Task: estimate the HSE12 result for Rh3PtAl4 [Pmmm].
Answer: calculated band gap 0.00 eV

Task: estimate the PBEsol+DMFT result for ordered Mg0.5Zn0.5Mn2Se3 [Amm2].
Answer: calculated band gap 1.59 eV

Task: estimate the GW (G0W0@r²SCAN) result for cryolite-type Na3AlH6.
Answer: calculated band gap 5.75 eV

Task: estimate the r²SCAN+rVV10 result for Cl8 Cu2 Rb1 Sn1 [P-1].
Answer: calculated band gap 0.40 eV

Task: estimate the LDA (VWN) result for BeCd2Se3 [P3m1].
Answer: calculated band gap 0.67 eV

Task: estimate the hybrid DFT (HSE06) result for O3 U1 [Cmcm].
Answer: calculated band gap 3.58 eV
Experiment gives O3 U1 (Pm-3m) a band gap of 2.17 eV (experimental value quoted from Idriss).

Task: estimate the hybrid DFT (HSE06) result for Au1 Ba1 P1 [P63/mmc].
Answer: calculated band gap 0.00 eV

Q: What does N12-SX give for Rb3AgH4 [Imm2]?
A: The calculated band gap is 2.92 eV.

Task: estimate the hybrid DFT (HSE06) result for Cs3Rb2NpS6 [C2/m].
Answer: calculated band gap 1.88 eV

Task: estimate the DFT (LDA) result for Al1 W1 [P-1] (using the WPt cell parameters).
Answer: calculated band gap 0.00 eV

Task: estimate the r²SCAN+rVV10 result for ordered SnTe0.25Se0.5S0.25 [P2/m].
Answer: calculated band gap 0.00 eV

Task: estimate the hybrid DFT (HSE06) result for Au2CdSnS4 [I-42m].
Answer: calculated band gap 0.31 eV

Task: estimate the hybrid DFT (HSE06) result for K3 O10 S2 V1 [P21].
Answer: calculated band gap 5.26 eV

Task: estimate the rev-vdW-DF2 result for S7 Te1 W3 Zr1 [P3m1] (external pressure of 4 GPa).
Answer: calculated band gap 0.00 eV

Task: estimate the hybrid DFT (HSE06) result for Ca1 Ce1 I4 [P2/m].
Answer: calculated band gap 0.00 eV

Task: estimate the hybrid DFT (HSE06) result for Ba3 Se9 Ta2 [P21/c].
Answer: calculated band gap 1.91 eV
When it is measured, the band gap is 1.6 eV (monoclinic Ba3TM2Se9 type, powder, 298 K, UV-vis diffuse reflectance).

Q: What does hybrid DFT (HSE06) give for Ge1 O6 Os1 Sr1 [C2]?
A: The calculated band gap is 1.83 eV.

Q: What does hybrid DFT (HSE06) give for Ag2 F5 Mn1 [C2/c]?
A: The calculated band gap is 3.63 eV.

Q: What does HSEsol give for NbTiW4CN5 [Pm]?
A: The calculated band gap is 0.00 eV.

Task: estimate the DFT (r2SCAN) result for As1 Ge1 La2 Pd2 [P-6m2].
Answer: calculated band gap 0.00 eV

Q: What does hybrid DFT (HSE06) give for C5 Nb1 Si3 Ta1 [P3m1] (-1% uniaxial strain parallel to [1-100])?
A: The calculated band gap is 0.00 eV.

Task: estimate the hybrid DFT (HSE06) result for C15H14CuIN6O2 [P-1].
Answer: calculated band gap 2.60 eV

Task: estimate the DFT (r2SCAN) result for F7 Rb3 Th1 [Cm].
Answer: calculated band gap 6.76 eV

Task: estimate the MS-PBEl result for Ba1 Bi1 F6 [C2/m] (using the CaBiF6 cell parameters).
Answer: calculated band gap 0.00 eV